First-principles data

cesium rubidium yttrium iodide CsRb$_{2}$YI$_{6}$ (R3, no. 146) by SOGGA (remark: without LO-TO splitting) → highest-frequency Γ mode without LO–TO splitting 159 cm⁻¹
AlN (P42/mnm), +1% biaxial strain in the (110) plane by r2SCAN meta-GGA (remark: without LO-TO splitting) → highest-frequency Γ mode without LO–TO splitting 820 cm⁻¹; vs measured: AlN (F-43m): highest zone-centre phonon = 646 cm⁻¹ (film, infrared spectroscopic ellipsometry)
Ga$_{4}$PBiSb$_{2}$ (Pmm2, no. 25) by DFT-LDA (remark: without LO-TO splitting) → highest-frequency Γ mode without LO–TO splitting 337 cm⁻¹
SrBeSbH (P3m1) by AM05 (remark: without LO-TO splitting) → highest-frequency Γ mode without LO–TO splitting 1452 cm⁻¹
La4Sb3 (I-43d) by r2SCAN+rVV10 (remark: without LO-TO splitting) → highest-frequency Γ mode without LO–TO splitting 145 cm⁻¹
CaFe2Al3 (P4/mmm), +3.38% shear strain between [110] and [001] by DFT (PBEsol) (remark: doubtful: it relaxed to a cell whose proportions differ from the given one's by over 8%; without LO-TO splitting) → highest-frequency Γ mode without LO–TO splitting 345 cm⁻¹
L12 Mn$_{3}$Pt (Pm-3m, no. 221), ε_[110] = +1.2%, uniaxial by HSE06 hybrid DFT (remark: doubtful: the cells may differ in a second way, such as a distortion that only some of them made, so their differences needn't come from the stated change; without LO-TO splitting) → highest-frequency Γ mode without LO–TO splitting 260 cm⁻¹
MnB4 (Pnnm) by r2SCAN meta-GGA (remark: without LO-TO splitting) → highest-frequency Γ mode without LO–TO splitting 971 cm⁻¹
Cu5WSi4 (P4/mmm) by PET-OMat-S (machine-learned potential) (remark: without LO-TO splitting) → highest-frequency Γ mode without LO–TO splitting 323 cm⁻¹
CsFePO4·6H2O (Imm2) by r2SCAN+U (remark: has imaginary modes; without LO-TO splitting) → highest-frequency Γ mode without LO–TO splitting 3316 cm⁻¹
MoS2 (P42/mnm) by r2SCAN meta-GGA (remark: without LO-TO splitting) → highest-frequency Γ mode without LO–TO splitting 468 cm⁻¹; vs measured: MoS2 (P63/mmc): highest zone-centre phonon = 470 cm⁻¹ (300 K, infrared reflectivity)
Ca$_{3}$Sn$_{2}$GeF$_{18}$ (R32, no. 155) by PET-MAD-S 1.6 (machine-learned potential) (remark: without LO-TO splitting) → highest-frequency Γ mode without LO–TO splitting 607 cm⁻¹
LaAlSb2S6 (R3m) by rVV10 (remark: without LO-TO splitting) → highest-frequency Γ mode without LO–TO splitting 320 cm⁻¹
ordered PbS$_{0.5}$Se$_{0.25}$Te$_{0.25}$ (Cm, no. 8) by r2SCAN meta-GGA (remark: without LO-TO splitting) → highest-frequency Γ mode without LO–TO splitting 194 cm⁻¹
CdSn2Se2Te (P3m1), -3% biaxial strain in the (0001) plane by PET-MAD-S 1.6 (machine-learned potential) (remark: without LO-TO splitting) → highest-frequency Γ mode without LO–TO splitting 162 cm⁻¹
KLi2P (Fm-3m) by optPBE-vdW (remark: without LO-TO splitting) → highest-frequency Γ mode without LO–TO splitting 277 cm⁻¹
strontium nickel zirconium sulfide Sr$_{2}$Ni$_{2}$ZrS$_{5}$ (C2/m, no. 12) by r2SCAN meta-GGA (remark: without LO-TO splitting) → highest-frequency Γ mode without LO–TO splitting 339 cm⁻¹
Cu2InFeSe4 (I-42m) by PET-OMat-S (machine-learned potential) (remark: without LO-TO splitting) → highest-frequency Γ mode without LO–TO splitting 250 cm⁻¹
KCoAu$_{3}$(CN)$_{6}$ (P312, no. 149) by r2SCAN meta-GGA (remark: without LO-TO splitting) → highest-frequency Γ mode without LO–TO splitting 2224 cm⁻¹
cobalt zinc germanide Co$_{2}$Zn$_{2}$Ge (P-3m1, no. 164) by DFT (PBEsol) (remark: without LO-TO splitting) → highest-frequency Γ mode without LO–TO splitting 296 cm⁻¹
strontium manganese nickel germanide SrMnNiGe$_{2}$ (I-4m2, no. 119) by PET-OMat-S (machine-learned potential) (remark: without LO-TO splitting) → highest-frequency Γ mode without LO–TO splitting 293 cm⁻¹
beryllium cadmium zinc sulfide BeCd$_{2}$Zn$_{5}$S$_{8}$ (R3m, no. 160) by MACE-MPA-0 (machine-learned potential) (remark: without LO-TO splitting) → highest-frequency Γ mode without LO–TO splitting 538 cm⁻¹
Co3SiAl2 (P4/mmm) by DFT (PBEsol) (remark: without LO-TO splitting) → highest-frequency Γ mode without LO–TO splitting 397 cm⁻¹
Ti3Cu2 (I4/mmm) by HSE03 (remark: without LO-TO splitting) → highest-frequency Γ mode without LO–TO splitting 288 cm⁻¹